Computed values

crystal, symmetry, method, result, lab value
UNi2Ge2, I4/mmm, r2SCAN, largest spin magnetic moment in an atom-centered sphere 2.36 Bohr magnetons, -
MnPd5Zn4, "P4/mmm, no. 123", r2SCAN, largest spin magnetic moment in an atom-centered sphere 4.15 Bohr magnetons, -
Na2CuF6, P21/c, r2SCAN, largest spin magnetic moment in an atom-centered sphere 0.54 Bohr magnetons; splitting between spin-up and spin-down bands averaged over the top 1 eV of filled states 0.009 eV; average spin splitting within 1 eV above the conduction band minimum 0.001 eV; min E(other magnetic orders) − min E(altermagnetic orders) 0.0 meV per magnetic atom, -
Li3Sr2MoO6, "C2/m, no. 12", r²SCAN+U, largest spin magnetic moment in an atom-centered sphere 0.55 Bohr magnetons, -
YMnPd6, "P4/mmm, no. 123", r2SCAN, largest spin magnetic moment in an atom-centered sphere 4.21 Bohr magnetons, -
CrGeSe3, "P2_1/m, no. 11", r²SCAN+rVV10, largest spin magnetic moment in an atom-centered sphere 2.88 Bohr magnetons, -
YMn6GaGe5, P-6m2, r2SCAN, largest spin magnetic moment in an atom-centered sphere 3.26 Bohr magnetons; min E(other magnetic orders) − min E(altermagnetic orders) -48 meV per magnetic atom, -
RbCrP2S7, "C2, no. 5", r2SCAN, largest spin magnetic moment in an atom-centered sphere 2.73 Bohr magnetons, -
NaMnSb, "P4/nmm, no. 129", r2SCAN, largest spin magnetic moment in an atom-centered sphere 4.16 Bohr magnetons, "ordered moment 4.08 μB (for Mn, at 24 K, by neutron diffraction)"
FePd4PtP, "P4/mmm, no. 123", r2SCAN, largest spin magnetic moment in an atom-centered sphere 3.62 Bohr magnetons, -
ZnMnPa2O8, "C2, no. 5", r2SCAN, largest spin magnetic moment in an atom-centered sphere 2.51 Bohr magnetons, -
La6FeGa2, P-62m, r2SCAN, largest spin magnetic moment in an atom-centered sphere 2.66 Bohr magnetons, -
ScMoMn, "Imma, no. 74", r2SCAN, largest spin magnetic moment in an atom-centered sphere 2.85 Bohr magnetons; min E(other magnetic orders) − min E(altermagnetic orders) -106 meV per magnetic atom, -
BaMo2F8, "Immm, no. 71", r²SCAN+U, largest spin magnetic moment in an atom-centered sphere 1.69 Bohr magnetons, -
URh2Si2, I4/mmm, r2SCAN, largest spin magnetic moment in an atom-centered sphere 2.32 Bohr magnetons, "ordered moment 1.95 μB (ThCr2Si2 type, for U)"
Tl3Fe2I8, "P1, no. 1", r²SCAN+U+rVV10, largest spin magnetic moment in an atom-centered sphere 3.80 Bohr magnetons, -
rutile-type RuO2, -, r2SCAN, largest spin magnetic moment in an atom-centered sphere 0.75 Bohr magnetons; splitting between spin-up and spin-down bands averaged over the top 1 eV of filled states 0.141 eV; average spin splitting within 1 eV above the conduction band minimum 0.13 eV; min E(other magnetic orders) − min E(altermagnetic orders) 22 meV per magnetic atom, -
Mn2Al3, "P-1, no. 2", r2SCAN, largest spin magnetic moment in an atom-centered sphere 3.22 Bohr magnetons; min E(other magnetic orders) − min E(altermagnetic orders) -171 meV per magnetic atom, -
CoRuF6, "R-3, no. 148", r²SCAN+U, largest spin magnetic moment in an atom-centered sphere 2.62 Bohr magnetons, -
La20Co8C12Te7, "Fm-3m, no. 225", r2SCAN, largest spin magnetic moment in an atom-centered sphere 0.20 Bohr magnetons, -
HfTaFe2, "P4/mmm, no. 123", r2SCAN, largest spin magnetic moment in an atom-centered sphere 1.40 Bohr magnetons, -
Mn2V3O8, "C2/m, no. 12", r²SCAN+U, largest spin magnetic moment in an atom-centered sphere 4.15 Bohr magnetons, -
ZnCoAs2O7, "P2_1/c, no. 14", r²SCAN+U, largest spin magnetic moment in an atom-centered sphere 2.57 Bohr magnetons; min E(other magnetic orders) − min E(altermagnetic orders) -0.3 meV per magnetic atom, -
TiNbO4, "Cm, no. 8", r²SCAN+U, largest spin magnetic moment in an atom-centered sphere 0.59 Bohr magnetons, -
Cu3CrF8, C2, r²SCAN+U, largest spin magnetic moment in an atom-centered sphere 2.38 Bohr magnetons, -
Ce2MnN3, "Immm, no. 71", r2SCAN, largest spin magnetic moment in an atom-centered sphere 2.58 Bohr magnetons, -
FeGe(BO3)2, P-1, r²SCAN+U, largest spin magnetic moment in an atom-centered sphere 3.53 Bohr magnetons, -
ScTa2Mn9, "R-3m, no. 166", r2SCAN, largest spin magnetic moment in an atom-centered sphere 3.36 Bohr magnetons, -
MoCo2Ge3, "Pmc2_1, no. 26", r2SCAN, largest spin magnetic moment in an atom-centered sphere 1.12 Bohr magnetons; min E(other magnetic orders) − min E(altermagnetic orders) -19 meV per magnetic atom, -
Cu2CrTe3, C2/m, r2SCAN, largest spin magnetic moment in an atom-centered sphere 3.17 Bohr magnetons, -
Mg4MnRh5, "P4/mmm, no. 123", r2SCAN, largest spin magnetic moment in an atom-centered sphere 3.79 Bohr magnetons, -
V3Fe2Ga2, "R-3m, no. 166", r2SCAN, largest spin magnetic moment in an atom-centered sphere 1.98 Bohr magnetons, -